Calculated properties

formula, symmetry, system, theory, remark, bulk modulus [GPa], observed
FeCr2O4, Fd-3m, -, r2SCANh, -, 201, "bulk modulus 203.3 GPa (chromite, spinel, single crystal, 298 K, adiabatic)"
La4AsS3, "Pm-3m, No. 221", -, r2SCAN+rVV10, -, 83, -
NbNi, "Cmcm, No. 63", -, r²SCAN, -, 203, -
TiNiRu5, "P4/mmm, No. 123", -, PBEsol, -, 250, -
HfCuZn6, P4/mmm, -, SevenNet-0 (machine-learned potential), doubtful: it relaxed to a cell whose proportions differ from the given one's by over 8%, 107, -
InGa5Al2O12, "P1, No. 1", -, MACE-MPA-0 (machine-learned potential), -, 171, -
MgRh2S4, "Fd-3m, No. 227", lattice fixed to that of MnRh2S4, r²SCAN, -, 123, -
ordered Ta0.5Nb0.5C, "R-3m, No. 166", -, r²SCAN, -, 325, -
Tm3Ir, "Pnma, No. 62", -, r²SCAN, -, 72, -
La2Ir4SnAs3, "P-4m2, No. 115", -, r²SCAN, -, 156, -
Ti6Co5Ni, Immm, -, EAM (force field), -, 129, -
Ga3AlPBi2As, "Pmm2, No. 25", -, PET-MAD-S 1.6 (machine-learned potential), -, 54, -
PbS, P63mc, -, r2SCAN+rVV10, -, 38, "PbS (rocksalt (B1), Fm-3m): bulk modulus 62.8 GPa"
CaPdCd, "Pnma, No. 62", -, r²SCAN, -, 64, -
calcite-type zinc carbonate, -, -, "SCAN, Reuss's bound, as under hydrostatic pressure", -, 134, bulk modulus 124 GPa (compression equation of state)
mohite (dicopper tin trisulfide), -, -, r²SCAN, -, 75, -
Nb2Mn4GeSi, "P4/mmm, No. 123", -, r²SCAN, doubtful: it relaxed to a cell whose proportions differ from the given one's by over 8%, 102, -
VRu5, "Cmmm, No. 65", -, PBEsol, -, 314, -
Cu3Ti2Nb2O12, "C2/m, No. 12", -, r²SCAN, -, 229, -
Hf2Ir3Si, R-3m, -, r²SCAN, -, 252, -
Li2Ni3AlO6, "C2, No. 5", -, r2SCAN+U, -, 165, -
Fe9Ti7O24, "P1, No. 1", -, r2SCAN+U, -, 185, -
La2Pd4GeP3, P-4m2, -, r²SCAN, -, 127, -
Gd2ZrO5, "Cmcm, No. 63", -, r²SCAN, -, 145, -
FeAlF6, "R-3, No. 148", -, r2SCAN+U, -, 35, -
HfZr3Ta4N4, I4mm, -, PET-OMat-S (machine-learned potential), -, 203, -
Nb2PdPt3, "Pmm2, No. 25", -, r²SCAN, -, 250, -
Ta3C2, "R-3m, No. 166", -, r²SCAN, -, 292, -
FeCo2, I4/mmm, -, r²SCAN, -, 200, -
Sc6FeIn2, "P-62m, No. 189", -, r²SCAN, -, 68, -
Ti2Pt2Cu2InAl, P-4m2, -, MACE-MPA-0 (machine-learned potential), -, 154, -
SrLi2O2, "I41/amd, No. 141", -, rigid-ion Morse (force field), -, 61, -